Computed values

According to r²SCAN+rVV10, Hf2SbTe2 (P21/m) has an unscreened free-carrier plasma energy ħω_p of 2.80 eV, a minimum unscreened ħω_p over polarizations of 1.73 eV, a ħω of the lowest plasmon of 17.35 eV, a solar absorptance of an opaque sample of 58 %, a daylight transmittance of a 10 nm film of 36 % and a spectral extent of optical hyperbolicity of 0.00 eV.
At the r²SCAN+rVV10 level, palladium ditelluride (Cmce) shows an unscreened free-carrier plasma energy ħω_p of 4.26 eV, a minimum unscreened ħω_p over polarizations of 3.28 eV, a ħω of the lowest plasmon of 17.40 eV, a plasmonic figure of merit −ε′/ε″ at 633 nm of 0.42, a solar absorptance of an opaque sample of 34 % and a daylight transmittance of a 10 nm film of 22 %. Measurements on PdTe2 (P-3m1) find a plasma energy of 4.5 eV (roughly, in the basal plane, at a low temperature, from the optical conductivity's spectral weight, on a single crystal).